First-principles data

r²SCAN run on alpha-Ta5Si3 finished: volume per atom = 16 Å³/atom; vs experiment: volume = 15.76 Å³/atom (diffraction)
r²SCAN run on cubic NiSi2 (Fm-3m) (remark: doubtful) finished: density of states within about 0.4 eV of the Fermi energy = 0.257 states/eV per atom
r2SCAN+rVV10 run on monoclinic ReO3Cl (C2/m), ISPIN = 1 finished: density ρ = 5.40 g/cc, cohesive energy = 5.00 eV per atom
PBEsol run on rock-salt TaC (Fm-3m), +0.5% biaxial strain in the (001) plane finished: volume per atom = 11 Å³/atom; vs experiment: unstrained TaC (Fm-3m): volume = 11.04 Å³/atom (diffraction)
r²SCAN run on cubic BiInAu (F-43m) finished: calculated energy gap = 0.0 eV
PBEsol run on Hf2P2S (P-3m1) finished: E_form = -0.9 eV per atom
r²SCAN run on tetragonal Cu2YAs2 (P4/nmm) finished: density ρ = 6.97 g/cc, E_compound − E_competing phases = 171 meV/atom, cohesive energy = 4.11 eV per atom, density of states at the Fermi energy = 0.18 per eV per atom
r²SCAN run on tetragonal CuSnO2 (P4mm), 2D form, layer number N = 1 (remark: doubtful) finished: density of states within about 0.2 eV of the Fermi energy = 0.226 states/eV per atom
r2SCAN+rVV10 run on orthorhombic AuPd2BiO6 (Cmmm) finished: volume per atom = 13 Å³/atom
r²SCAN run on LiMgAlF6 (R3) finished: volume per atom = 10 Å³/atom
r2SCAN+rVV10 run on Pa2VO6 (P42/mnm) finished: volume per atom = 14 Å³/atom
PBEsol run on trigonal MoNbCN (P3m1) finished: volume per atom = 10 Å³/atom